According to DFT-r2SCAN, Hf2PtSi2 (space group C2/m) (on the lattice of Hf2NiSi2) has an average nearest-neighbor distance ⟨dNN⟩ of 2.464 Å and an average distance from the Pt site to its 4 nearest neighbors of 2.384 Å. At the DFT-r2SCAN level, orthorhombic BaIrGe2 (space group Cmcm, orthorhombic) shows an intensity reflection coefficient at 450 nm of 37 %, an intensity reflection coefficient at 550 nm of 47 %, an intensity reflection coefficient at 633 nm of 50 % and an intensity reflection coefficient at 650 nm of 51 %. According to r²SCAN+rVV10, GaSb(100) covered by LiBr(100) has a W_sep of 0.206 J m⁻², a shortest distance across the interface of 3.16 Å and an interfacial dipole energy of -0.499 eV. At the MACE-MPA-0 (machine-learned potential) level, AuCuTe (space group Cmcm) shows a compression modulus of 37 GPa. At the DFT-r2SCAN level, Cu2ZnSiS4 (space group Pmn21) (at 5 GPa) shows a lattice parameter along the a axis of 7.180 Å, a b lattice parameter of 6.292 Å, a c lattice constant of 6.028 Å, a crystal density of 4.253 g/cc, an average nearest-neighbor distance ⟨dNN⟩ of 2.169 Å and a smallest first-neighbour distance of copper of 2.229 Å. In experiments on Cu2ZnSiS4 (orthorhombic, Pmn21) at ambient pressure, the density is 3.964 g/cm³ (calculated from X-ray cell). In experiments on Cu2ZnSiS4 (Pmn21), a = 7.437, b = 6.4, c = 6.139 Å (296 K, diffraction, on the paper's own axes). At the r²SCAN+D3(BJ)-ATM level, Ba2In2O5 (space group Ima2) (+1% biaxial strain in the (001) plane) shows an average electronic part of the relative permittivity of 4.172 and an isotropically averaged refractive index n(λ → ∞) of 2.042. According to DFT-r2SCAN, the (111) facet of orthorhombic ordered W0.5Mo0.5 (space group Cmmm, orthorhombic) has a surface energy per unit area of 3.3 J m⁻². According to r²SCAN+D3, triclinic silver dimolybdate has a formation energy of -1.6 eV atom⁻¹. According to DFT-r2SCAN, orthorhombic RbGeSbO5 (space group Pna21, orthorhombic) has a hole mass parallel to the c-axis of 3.3 m0, a hole effective mass along b of 27 m0 and a hole mass along the a-axis of 44 m0. At the DFT-r2SCAN level, the (201) facet of orthorhombic Pt2Ge3 (space group Pnma, orthorhombic) shows a WF of 4.7 eV. At the DFT-r2SCAN level, monoclinic MgBeS2 (space group Cm, monoclinic) shows a 11 component of the elastic stiffness tensor in Voigt notation of 137 GPa, a 12 component of the elastic stiffness tensor in Voigt notation of 32.9 GPa, a 13 component of the elastic stiffness tensor in Voigt notation of 57.0 GPa, a 22 component of the elastic stiffness tensor in Voigt notation of 129 GPa, a 23 component of the elastic stiffness tensor in Voigt notation of 50.8 GPa and a 33 component of the elastic stiffness tensor in Voigt notation of 132 GPa. According to r²SCAN+rVV10 with HSE06 band edges, P-3m1 CaMg2Bi2(0001) on F-43m GaAs(110), fit 3 has a band offset VBM(CaMg2Bi2) − VBM(GaAs) of 1.05 eV and a band offset CBM(CaMg2Bi2) − CBM(GaAs) of 0.318 eV.